DFT results

crystal & space group & case & theory & remark & result & lab value \\
\hline
CsSbTe4Tl2 & I-42m, #121 & - & r2SCAN+rVV10 & - & modulus of rigidity (G) 4.6 GPa; Young modulus 12.5 GPa & - \\
MoNd2O10Se2 & P-1, #2 & - & r2SCAN & 4f moments left out & total magnetic moment per atom 0.0 μ_B/atom & - \\
Sb2V & I4/mcm, #140 & - & PBEsol & - & electron-phonon resistivity at 300 K 61 uOhm cm & - \\
cubic BAs & F-43m & - & PBEsol & without LO-TO splitting & top zone-centre optical mode 695 1/cm & highest zone-centre phonon 698 cm⁻¹ (zinc blende, single crystal, 294 K, Raman spectroscopy) \\
Ca5Au4Te3 & P-3m1 & - & r2SCAN+rVV10 & - & minimum plasma energy over polarizations 0.25 eV; planar-surface α_s 63 % & - \\
CsFeO6Pb2 & C2/m, #12 & - & r2SCAN+rVV10 & - & mass per unit volume 5.99 g/cm3; formation energy with respect to competing phases 101 meV atom⁻¹; energy of cohesion 4.16 eV/atom & - \\
Br4MgSc2Te2 & C2/m, #12 & - & r2SCAN+rVV10 & - & ΔE_f -1.6 eV/atom & - \\
northupite (C2ClMgNa3O6) & - & - & r2SCAN & without LO-TO splitting & top zone-centre optical mode 1565 1/cm & - \\
Al3BC & P63/mmc & - & r2SCAN & - & average volume per atom 12 Å³ per atom & - \\
vacancy-ordered double perovskite Cs2PdBr6 & Fm-3m & - & HSE06 & - & calculated direct gap E_g^dir 1.54 eV & - \\
MoRhSi & Pnma, #62 & - & r2SCAN & - & total magnetic moment per atom 0.0 μ_B/atom & - \\
Ga3PAs2 & P3m1 & +2.25% shear strain between [0001] and [1-100] & GW (G₀W₀@LDA) & - & calculated electronic band gap 0.9 eV & - \\